First-principles data

1. As3 P1 (space group Pmm2, no. 25): r²SCAN maximum ρλ over the transport axes 142 ×10⁻¹⁶ Ω m²
2. Al1 Ga6 La2 (space group P-3m1, no. 164): r²SCAN theoretical band gap 0.00 eV
3. Ag1 Cu1 S6 (space group C2/m, no. 12): r²SCAN+rVV10 E<sub>exfol</sub> 21.9 meV/Å^2, per-atom exfoliation energy 65 meV atom⁻¹, density of states D(E<sub>F</sub>) of the free-standing layer 0.40 per eV per atom, work function W of the 2D sheet 5.19 eV, layer thickness between outermost atomic planes 5.46 Å
4. Ni5 Zr1 (space group P6/mmm, no. 191): r²SCAN D(E<sub>F</sub>) 0.80 per eV per atom
5. Cd1 Cu2 S8 Sn3 (space group R-3m, no. 166): r²SCAN, from the elastic constants v<sub>L</sub> (polycrystal) 4.39 km/s, v<sub>t</sub> (polycrystal) 2.35 km/s, elastic Debye temperature 263 K
6. C6 Cd2 N6 Os1 (space group P-31m, no. 162), 189Os Mössbauer parameters: r²SCAN osmium isomer shift δ<sub>IS</sub> (rel. to Ir-189 source) -0.14 mm/s
7. Ag2 Ge1 Te3 (space group Cc, no. 9): r²SCAN + SOC (remark: The undoped crystal's own electrons and holes change the coefficient by 10 μV/K or more up to 10¹⁹ per cm³ at 300 K, up to 10¹⁹ at 600 K and up to 10²⁰ at 900 K, and the second set's often at heavier doping and lower temperature too. Those values, of which some even have their sign reversed, hang on the gap, and on giving electrons and holes the same relaxation time. r2SCAN usually makes a gap too narrow. HSE06 gives these bands a gap of 0.27 eV) Seebeck coefficient along the most conductive principal axis at 300 K without doping -61 μV K⁻¹, Seebeck coefficient along the most conductive principal axis at 600 K without doping -10 μV K⁻¹, Seebeck coefficient along the most conductive principal axis at 900 K without doping -1 μV K⁻¹, Seebeck coeff. (intrinsic, 2nd most conductive direction, 300 K) -86 μV K⁻¹, Seebeck coeff. (intrinsic, 2nd most conductive direction, 600 K) -130 μV K⁻¹, Seebeck coeff. (intrinsic, 2nd most conductive direction, 900 K) -73 μV K⁻¹
8. Mg3HgSe4 (space group P-43m): r²SCAN and r²SCAN+rVV10 (remark: signs depend on the cell's orientation) ionic contribution to the clamped EO tensor element r<sub>41</sub> -2.37 pm/V
9. Mg2 Pd13 (space group P-1, no. 2): r²SCAN number of electrons in occupied 4d states per Pd atom 9.4, palladium 4d band centre (filled states only, Fermi level at zero) -2.48 eV
10. Br7 Na3 Pu1 (space group Cm, no. 8): HSE06 theoretical band gap 1.49 eV
11. H4 Li1 Na2 Rh1 (space group Cmcm, no. 63): HSE06 theoretical minimum direct band gap 1.51 eV
12. B1 Hf1 S1 Ti1 (space group P6<sub>3</sub>mc, no. 186): PBEsol electron-phonon resistivity at 300 K 27.3 μΩ cm
13. Fe2 Os1 P4 Ru1 (space group Pm, no. 6): MACE-MPA-0 (machine-learned potential) volume per atom 12.4 A^3/atom
14. Mg2Pt5Cu (space group I4/mmm): r²SCAN plasma energy ħω_p 5.85 eV, √⟨v_F²⟩ 5.93 ×10⁵ m/s, interconnect figure of merit ρλ 9.25 ×10⁻¹⁶ Ω m², ħω_p,min 5.71 eV, maximum Drude plasma frequency 5.92 eV, ρλ product along the best axis 8.96 ×10⁻¹⁶ Ω m²
15. CdGa2O4 (space group Fd-3m), temperature: 300: Boltzmann equation in PET-MAD, on a structure that the potential relaxed and DFT didn't MLIP-BTE fraction of phonon thermal conductivity arising from intermode tunneling at 300 K 7.00 %, Γ<sub>4ph</sub>/Γ<sub>total</sub> of heat-carrying modes (300 K, BTE, ML potential) 4.0 %, phonon MFP at 50% of cumulative κ<sub>L</sub> at 300 K from the Boltzmann transport equation with an MLIP 54.4 nm, aa component of the lattice thermal conductivity tensor at 300 K (phonon Boltzmann equation, ML interatomic potential) 10.27 W/m-K, κ<sub>ph</sub>,b (300 K, MLIP + BTE) 10.27 W/m-K, lattice thermal conductivity along [001] at 300 K obtained by solving the BTE with MLIP force constants 10.27 W/m-K
16. CsFe<sub>4</sub>HC<sub>13</sub>O<sub>13</sub> (space group Cc, no. 9): r²SCAN+rVV10 ∂E<sub>g</sub>/∂p 9.6 meV/GPa, theoretical change in band gap per unit volumetric strain -0.11 eV, theoretical hydrostatic deformation potential of the lowest direct gap (dE/d ln V) -0.06 eV, bulk modulus 11.6 GPa
17. zircon-type YAsO4 (space group I41/amd): HSE06+BSE ground-state direct-exciton binding energy 0.828 eV, BSE refractive index at 589 nm 1.914
18. Li1 Na1 Rb2 Te2 (space group P-4m2, no. 115): DD-RSH-CAM theoretical largest gap near E<sub>F</sub> 3.544 eV, theoretical highest occupied to lowest unoccupied eigenvalue gap 3.544 eV
19. Bi1 Cu1 O4 (space group Cmmm, no. 65), ε<sub>biax</sub> = +1% in the (001) plane, all other strains zero: PBEsol lowest optical phonon frequency at Γ (imaginary shown as negative) 121.8 cm-1
20. Mg1 Se1 (space group P4<sub>2</sub>/mnm, no. 136): HSE06 theoretical direct gap E<sub>g</sub>,dir 3.633 eV; vs lab value: Mg1 Se1 (zincblende, F-43m): band gap = 4.0 eV
21. In6 P5 Sb1 (space group C222, no. 21), with the lattice vectors of In<sub>6</sub>P<sub>5</sub>As: HISS theoretical band gap 1.45 eV; vs lab value: In6 P5 Sb1 (alloy, F-43m): band gap = 1.03 eV (film, 10 K, fit to optical absorption spectrum)
22. Ag2 Ge1 Hg1 O4 (space group Fmm2, no. 42), electrons as charge carriers: r²SCAN + SOC (remark: The undoped crystal's own electrons and holes change the coefficient by 10 μV/K or more up to 10¹⁹ per cm³ at 300 K, up to 10²⁰ at 600 K and up to 10²⁰ at 900 K, and the second set's often at heavier doping and lower temperature too. Those values hang on the overlap, and on giving electrons and holes the same relaxation time. r2SCAN can close a real gap. HSE06 gives these bands a gap of 0.81 eV) thermopower S with 1e+18 carriers/cm³ at 900 K -64 μV K⁻¹, thermopower S with 1e+19 carriers/cm³ at 900 K -64 μV K⁻¹, thermopower S with 1e+20 carriers/cm³ at 900 K -67 μV K⁻¹
23. As3 Bi1 Sb2 Y6 (space group C2/m, no. 12): r²SCAN+rVV10 avg. Bader charge (Y) 1.77 e, avg. Bader charge (Bi) -1.61 e, avg. Bader charge (Sb) -1.71 e, avg. Bader charge (As) -1.86 e
24. K2TiO2Se (space group C2/c): r²SCAN ΔE<sub>hull</sub> 20 meV atom⁻¹, atomization energy per atom 4.75 eV/atom, volumetric mass density 3.19 g/cm3
25. Br6 Rb2 Sb1 (space group Fm-3m, no. 225): r²SCAN+rVV10 interband contribution to ε<sub>2</sub> at 0.5 eV 0.00, interband contribution to ε<sub>2</sub> at 0.75 eV 0.00, interband contribution to ε<sub>2</sub> at 1 eV 0.00, interband contribution to ε<sub>2</sub> at 1.25 eV 0.00, interband contribution to ε<sub>2</sub> at 1.5 eV 0.12, interband contribution to ε<sub>2</sub> at 2 eV 0.96
26. Nb5 Ta1 (space group Cmmm, no. 65): PBEsol volume per atom 17.5 A^3/atom
27. Pb1 Se3 (space group P2<sub>1</sub>/m, no. 11): r²SCAN + SOC (remark: The undoped crystal's own electrons and holes change the coefficient by 10 μV/K or more up to 10¹⁸ per cm³ at 300 K, up to 10¹⁹ at 600 K and up to 10²⁰ at 900 K, and the second set's often at heavier doping and lower temperature too. Those values hang on the gap, and on giving electrons and holes the same relaxation time. r2SCAN usually makes a gap too narrow. HSE06 gives these bands a gap of 0.39 eV) electrical conductivity per relaxation time σ/τ of the undoped material at 300 K 0.029 ×10¹⁸ per Ω m s, electrical conductivity per relaxation time σ/τ of the undoped material at 600 K 0.90 ×10¹⁸ per Ω m s, electrical conductivity per relaxation time σ/τ of the undoped material at 900 K 3.6 ×10¹⁸ per Ω m s
28. Mn6 Ni1 Rh1 (space group P4/mmm, no. 123): r²SCAN plasma energy ħω_p 3.41 eV, √⟨v_F²⟩ 3.48 ×10⁵ m/s, interconnect figure of merit ρλ 16.4 ×10⁻¹⁶ Ω m², ħω_p,min 3.18 eV, maximum Drude plasma frequency 3.84 eV, ρλ product along the best axis 14.0 ×10⁻¹⁶ Ω m²
29. Ge1 Pb1 Si6 (space group R3m, no. 160): PBEsol volume per atom 22.3 A^3/atom
30. orthorhombic SiAs<sub>2</sub> (space group Pbam, no. 55): G0W0 from r²SCAN theoretical E<sub>g</sub>,dir − E<sub>g</sub> (G0W0, no excitonic effects) 0.12 eV
31. In4As3Bi (space group P-43m): PBEsol lowest optical phonon frequency at Γ (imaginary shown as negative) 35.57 cm-1
32. high quartz (SiO<sub>2</sub>), [0001] axis strained uniaxially by +0.8%: HSE06@PBE theoretical direct gap E<sub>g</sub>,dir 7.688 eV; vs lab value: unstrained SiO2 (P42/mnm): optical gap = 8.75 eV (single crystal, 290 K, optical absorption threshold)